{"formula": "YRuRhAs2", "sg": "I-4m2", "xc": "DFT-PBEsol", "basal-plane ρλ [10⁻¹⁶ Ω m²]": 20.13, "(ρλ)_c [10⁻¹⁶ Ω m²]": 10.99, "Poisson's ratio (Voigt–Reuss–Hill average)": 0.327, "vL (polycrystal) [km s⁻¹]": 5.133, "vt (polycrystal) [km s⁻¹]": 2.605, "Debye temperature from elastic constants [K]": 337.8}
{"formula": "Sc4HfN4", "sg": "R-3m", "case": "(10-17) surface", "xc": "DFT-r2SCAN", "electron work function [eV]": 2.63}
{"formula": "ZnS", "sg": "P3m1", "experiment": "ZnS (phase not stated): electronic permittivity 5.2 (optical dielectric constant)", "xc": "DFT-r2SCAN", "frequency of the most intense Raman mode [cm^-1]": 275, "area % of the strongest Raman peak": 24, "Raman scattering efficiency S of the strongest mode [×10⁻⁹ per cm per sr]": 9.3, "total Raman scattering efficiency [×10⁻⁹ per cm per sr]": 39, "average ion-clamped dielectric constant": 5.42}
{"formula": "C14H30CoN2O16", "sg": "P-1", "xc": "r²SCAN+U+rVV10", "net spin moment [Bohr magnetons per atom]": 0.05}
{"formula": "MoNaRb2Cl6", "sg": "Fm-3m", "xc": "r²SCAN+U+rVV10", "electron DOS effective mass [m₀]": 1.1, "CB effective density of states at 300 K [cm⁻³]": 3e+19, "gap to the next-higher conduction band in the same spin channel [eV]": 0.24, "hole effective mass mp* [m₀]": 2.2, "valence-band density-of-states effective mass [m₀]": 3.3, "effective density of states in the valence band at 300 K [cm⁻³]": 1.5e+20}
{"formula": "V2O3(OH)", "sg": "Pm", "xc": "r²SCAN+U shifted to the HSE06 gap", "long-wavelength limit of the optical refractive index n∞": 2.62, "high-frequency dielectric constant": 6.84, "RI at 589 nm": 3.63, "Δn(λ → ∞)": 0.130, "birefringence (λ = 589 nm)": 0.576, "optical absorption edge at 1 μm⁻¹ (direct transitions only) [eV]": 1.89}
{"formula": "SnZnS", "sg": "Cmcm", "case": "at 1 GPa", "xc": "DFT-HSE06", "near-Fermi-level density of states (DOS, window half-width ≈ 0.2 eV) [states/eV per atom]": 0.158}
{"formula": "MgCl2(0001) [P-3m1] deposited on LaSeF(10-12) [P6_3/mmc], lattice match 2", "xc": "r²SCAN+rVV10 with HSE06 band edges", "valence band lineup (film measured from the substrate) [eV]": -4.11, "conduction band lineup (film measured from the substrate) [eV]": 0.447}
{"formula": "K2Mg2AsP", "sg": "P4mm", "case": "As vacancy, in the growth that favours it most", "xc": "r²SCAN+rVV10 with HSE06 band edges", "defect formation energy at mid-gap [eV]": 1.04}
{"formula": "jervisite (ScNaSi2O6)", "xc": "DFT-r2SCAN", "formation energy from the elements [eV atom⁻¹]": -3.16}
{"formula": "2H-molybdenum ditelluride", "sg": "P6_3/mmc", "case": "(11-20) in-plane biaxial strain of -0.75%", "experiment": "unstrained MoTe2 (P63/mmc): smallest direct gap 1.06 eV (spectroscopic ellipsometry)", "xc": "vdW-DF3-opt2", "computed lowest direct band-gap energy E_dir [eV]": 1.008}
{"formula": "C10H14MnN8O2", "sg": "P-1", "xc": "r²SCAN+rVV10", "C24 [GPa]": 1.7, "C25 [GPa]": -4.2, "C26 [GPa]": -8.5, "C34 [GPa]": 2.0, "C35 [GPa]": 2.6, "C36 [GPa]": -1.3}
{"formula": "AlGaCu", "sg": "P4/nmm", "xc": "DFT-r2SCAN", "nearest-neighbour bond length d(Cu–Al) [Å]": 2.47, "nearest-neighbour bond length d(Cu–Ga) [Å]": 2.49}
{"formula": "Zn2LaP2", "sg": "I4/mmm", "case": "lattice fixed to that of LaCu2P2", "xc": "DFT-r2SCAN", "lowest Γ-point phonon frequency excluding acoustic modes (imaginary reported as negative) [cm^-1]": 103.2}
{"formula": "B2 AlSc", "experiment": "a = 3.45 Å (CsCl type, 298 K)", "xc": "revPBE", "a-axis lattice constant [Å]": 3.402}
{"formula": "HgP2", "sg": "P-3m1", "xc": "rVV10", "lowest Γ-point phonon frequency excluding acoustic modes (imaginary reported as negative) [cm^-1]": 18.39}